Ag1 Ba3 Zn3 in #12 was studied in DFT-r2SCAN, where its energy above hull (E_hull) equals 36 meV atom⁻¹, its cohesive energy equals 2.11 eV/atom, its N(E_F) equals 0.89 per eV per atom, its unrenormalised electronic heat capacity coefficient equals 14.63 mJ/(mol K²) and its mass per unit volume equals 5.21 g/cc.
Within PBEsol+DMFT, Cu3Au-type NbIr3 is found to have a Sommerfeld coefficient γ of 3.416 mJ/(mol K²).
antiperovskite Y3TlC was studied in PET-OMAD-S (machine-learned potential), where its lowest zone-centre optic mode frequency (negative when imaginary) equals 79.77 cm-1, its isotropically averaged linear thermal expansion coefficient (TEC) at 300 K equals 7.808 ppm/°C, its Gruneisen gamma at 300 K equals 1.102, its C_p at 300 K equals 115.75 J/(mol K) and its S(298.15 K) equals 182.70 J/(mol K).
Within DFT-r2SCAN, Pt5 Te1 Zn1 in #123 is found to have an energy above hull (E_hull) of 47 meV atom⁻¹, a cohesive energy of 4.87 eV/atom, a N(E_F) of 0.20 per eV per atom, an unrenormalised electronic heat capacity coefficient of 3.29 mJ/(mol K²), a mass per unit volume of 16.46 g/cc and a heat of formation with spin-orbit effects included of -0.234 eV/atom.
TiVSi in P4/nmm was studied in PBEsol+DMFT, where its Sommerfeld coefficient γ equals 5.178 mJ/(mol K²).
Ir1 Si2 Y1 in #63 was studied in DFT-r2SCAN, where its energy above hull (E_hull) equals 25 meV atom⁻¹, its cohesive energy equals 6.15 eV/atom, its N(E_F) equals 0.40 per eV per atom, its unrenormalised electronic heat capacity coefficient equals 3.76 mJ/(mol K²), its mass per unit volume equals 7.83 g/cc and its heat of formation with spin-orbit effects included equals -1.000 eV/atom.
La4 O30 Si4 Ti9 in #12 was studied in r2SCAN+U, where its energy above hull (E_hull) equals 0.0 meV atom⁻¹, its N(E_F) equals 0.04 per eV per atom, its unrenormalised electronic heat capacity coefficient equals 4.2 mJ/(mol K²) and its mass per unit volume equals 4.72 g/cc.
Au1 Ba4 Pd1 in #15 was studied in r2SCAN+rVV10, where its energy above hull (E_hull) equals 28 meV atom⁻¹, its cohesive energy equals 3.31 eV/atom, its N(E_F) equals 0.80 per eV per atom, its unrenormalised electronic heat capacity coefficient equals 11.28 mJ/(mol K²), its mass per unit volume equals 5.13 g/cc and its heat of formation with spin-orbit effects included equals -0.440 eV/atom.
Co1 In3 Pd12 in #123 was studied in DFT-r2SCAN, where its energy above hull (E_hull) equals 37 meV atom⁻¹, its cohesive energy equals 4.17 eV/atom, its N(E_F) equals 0.78 per eV per atom, its unrenormalised electronic heat capacity coefficient equals 29.6 mJ/(mol K²) and its mass per unit volume equals 11.22 g/cc.
Within DFT-r2SCAN, Nb5 Ru6 Sc1 in #10 is found to have an energy above hull (E_hull) of 51 meV atom⁻¹, a cohesive energy of 6.52 eV/atom, a N(E_F) of 0.80 per eV per atom, an unrenormalised electronic heat capacity coefficient of 22.7 mJ/(mol K²) and a mass per unit volume of 9.78 g/cc.
Within DFT-r2SCAN, Nb2 Pd9 Sb1 in #123 is found to have an energy above hull (E_hull) of 63 meV atom⁻¹, a cohesive energy of 4.73 eV/atom, a N(E_F) of 0.47 per eV per atom, an unrenormalised electronic heat capacity coefficient of 13.3 mJ/(mol K²), a mass per unit volume of 11.15 g/cc and a heat of formation with spin-orbit effects included of -0.373 eV/atom.
Within DFT-r2SCAN, Co2 Cu1 Hf2 in #71 is found to have an energy above hull (E_hull) of 118 meV atom⁻¹, a cohesive energy of 5.44 eV/atom, a N(E_F) of 0.67 per eV per atom, an unrenormalised electronic heat capacity coefficient of 7.95 mJ/(mol K²), a mass per unit volume of 11.89 g/cc and a heat of formation with spin-orbit effects included of -0.227 eV/atom.
Within DFT-r2SCAN, P1 Rh1 Te1 in #198 is found to have an isochoric molar heat capacity at 50 K of 12.3 J/(mol K), an isochoric molar heat capacity at 100 K of 36.6 J/(mol K), an isochoric molar heat capacity at 200 K of 59.7 J/(mol K), an isochoric molar heat capacity at 298 K of 67.2 J/(mol K), an isochoric molar heat capacity at 600 K of 72.9 J/(mol K) and an isochoric molar heat capacity at 1000 K of 74.1 J/(mol K).
Within ab initio molecular dynamics (r2SCAN, at a learned potential's melting point), Al4 Ca1 in #139 is found to have a ΔH_fus (AIMD) of 81.0 kJ/mol, a volume change on melting of 2.6 %, a V_solid at the calculated melting point T_m (ab initio MD) of 22.32 Å³ per atom, a DFT-MD liquid density ρ_L at the computed T_m of 2.15 g/cc, an average atomic diffusion coefficient in the melt at the calculated melting point (AIMD) of 1.9 10⁻⁵ cm²/s and an electronic density of states at the Fermi energy, N(E_F), in the molten state at the predicted melting temperature (ab initio MD) of 0.45 per eV and atom.
Within DFT-r2SCAN, Ga1 Ge3 Rh4 in #146 is found to have an energy above hull (E_hull) of 57 meV atom⁻¹, a cohesive energy of 5.07 eV/atom, a N(E_F) of 0.61 per eV per atom, an unrenormalised electronic heat capacity coefficient of 11.52 mJ/(mol K²) and a mass per unit volume of 10.15 g/cc.
Ag1 F6 Ge1 in #2 was studied in DFT-r2SCAN, where its vibrational contribution to the entropy at 50 K equals 20.8 J/(mol K), its vibrational contribution to the entropy at 100 K equals 60.8 J/(mol K), its vibrational contribution to the entropy at 200 K equals 136.0 J/(mol K), its vibrational contribution to the entropy at 298 K equals 196.0 J/(mol K), its vibrational contribution to the entropy at 600 K equals 320.0 J/(mol K) and its vibrational contribution to the entropy at 1000 K equals 418.4 J/(mol K).
YMgCrS4 in Imma was studied in DFT-r2SCAN, where its vibrational contribution to the entropy at 50 K equals 13.3 J/(mol K), its vibrational contribution to the entropy at 100 K equals 49.7 J/(mol K), its vibrational contribution to the entropy at 200 K equals 127.4 J/(mol K), its vibrational contribution to the entropy at 298 K equals 186.9 J/(mol K), its vibrational contribution to the entropy at 600 K equals 301.7 J/(mol K) and its vibrational contribution to the entropy at 1000 K equals 389.9 J/(mol K).
Si-B-Li-O glass (cation ratio Si:B:Li = 41:34:25) was studied in r2SCAN+rVV10 (remark: a learned potential made the glass), where its vibrational entropy at 300 K equals 1.67 k_B per atom and its zero point energy E_ZP equals 108 meV atom⁻¹.
Cu4 Rh1 Ta1 in #216 was studied in PBEsol+DMFT, where its Sommerfeld coefficient γ equals 3.690 mJ/(mol K²).
Zr-doped Ta2O5 glass (18 cation % Zr) was studied in r2SCAN+rVV10 (remark: a learned potential made the glass), where its vibrational entropy at 300 K equals 2.42 k_B per atom and its zero point energy E_ZP equals 71.3 meV atom⁻¹.
Within DFT-r2SCAN, P4 Pt1 Sr3 in #71 is found to have an energy above hull (E_hull) of 48 meV atom⁻¹, a cohesive energy of 4.19 eV/atom, a N(E_F) of 0.18 per eV per atom, an unrenormalised electronic heat capacity coefficient of 3.28 mJ/(mol K²), a mass per unit volume of 4.95 g/cc and a heat of formation with spin-orbit effects included of -1.113 eV/atom.
Within DFT-r2SCAN, In1 La5 S8 in #82 is found to have an isochoric molar heat capacity at 50 K of 115 J/(mol K), an isochoric molar heat capacity at 100 K of 230 J/(mol K), an isochoric molar heat capacity at 200 K of 309 J/(mol K), an isochoric molar heat capacity at 298 K of 330 J/(mol K), an isochoric molar heat capacity at 600 K of 344 J/(mol K) and an isochoric molar heat capacity at 1000 K of 347 J/(mol K).
Ag3 Cl7 In1 in #8 was studied in r2SCAN+rVV10, where its energy above hull (E_hull) equals 66 meV atom⁻¹, its cohesive energy equals 2.82 eV/atom, its N(E_F) equals 0.38 per eV per atom, its unrenormalised electronic heat capacity coefficient equals 9.9 mJ/(mol K²) and its mass per unit volume equals 4.10 g/cc.
L12 Cu3Zn was studied in r2SCAN, quasi-harmonic to first order, at constant pressure, with the electrons' part, if any, where its constant-pressure heat capacity C_p at 300 K computed with the r2SCAN functional equals 98.4 J/(mol K).
LiCe4Ge4 in Pnma was studied in DFT-r2SCAN, where its energy above hull (E_hull) equals 0.0 meV atom⁻¹, its cohesive energy equals 4.51 eV/atom, its N(E_F) equals 0.40 per eV per atom, its unrenormalised electronic heat capacity coefficient equals 8.55 mJ/(mol K²) and its mass per unit volume equals 6.18 g/cc.
Within PBEsol+DMFT, WC-type MoP (applied [0001]–[11-20] shear of +3%) is found to have a Sommerfeld coefficient γ of 1.996 mJ/(mol K²). When MoP (P-6m2) is measured, the Sommerfeld coefficient is 2.38 mJ/(mol K²) (from the heat capacity, on a single crystal).
Mo4 V5 in #139 was studied in DFT-r2SCAN, where its energy above hull (E_hull) equals 15 meV atom⁻¹, its cohesive energy equals 5.21 eV/atom, its N(E_F) equals 0.89 per eV per atom, its unrenormalised electronic heat capacity coefficient equals 18.81 mJ/(mol K²) and its mass per unit volume equals 8.30 g/cc.
Cu2 Ta1 Ti1 in #47 was studied in DFT-PBEsol, where its lowest zone-centre optic mode frequency (negative when imaginary) equals 107.0 cm-1, its isotropically averaged linear thermal expansion coefficient (TEC) at 300 K equals 10.66 ppm/°C, its Gruneisen gamma at 300 K equals 1.852, its C_p at 300 K equals 98.88 J/(mol K) and its S(298.15 K) equals 138.04 J/(mol K).
Within DFT-r2SCAN, As2 Ni4 Sb2 Zr3 in #121 is found to have an isochoric molar heat capacity at 50 K of 60 J/(mol K), an isochoric molar heat capacity at 100 K of 164 J/(mol K), an isochoric molar heat capacity at 200 K of 238 J/(mol K), an isochoric molar heat capacity at 298 K of 256 J/(mol K), an isochoric molar heat capacity at 600 K of 270 J/(mol K) and an isochoric molar heat capacity at 1000 K of 273 J/(mol K).
Within PET-OMAD-S (machine-learned potential), ordered Sc0.5Al0.5N in #129 is found to have a lowest zone-centre optic mode frequency (negative when imaginary) of 166.2 cm-1, an isotropically averaged linear thermal expansion coefficient (TEC) at 300 K of 9.816 ppm/°C, a linear thermal expansion coefficient perpendicular to the c axis at 300 K of 12.21 ppm/°C, a c-axis coefficient of thermal expansion (CTE) at 300 K of 5.025 ppm/°C, a Gruneisen gamma at 300 K of 2.079 and a C_p at 300 K of 36.72 J/(mol K).
C4H4BrCsN2O3 in #14 was studied in r2SCAN+rVV10, where its isochoric molar heat capacity at 50 K equals 66 J/(mol K), its isochoric molar heat capacity at 100 K equals 104 J/(mol K), its isochoric molar heat capacity at 200 K equals 146 J/(mol K), its isochoric molar heat capacity at 298 K equals 180 J/(mol K), its isochoric molar heat capacity at 600 K equals 260 J/(mol K) and its isochoric molar heat capacity at 1000 K equals 310 J/(mol K).
RhPdO2 delafossite ([11-20] axis strained by -3%, remaining dimensions unchanged) was studied in PBEsol+DMFT, where its Sommerfeld coefficient γ equals 1.588 mJ/(mol K²).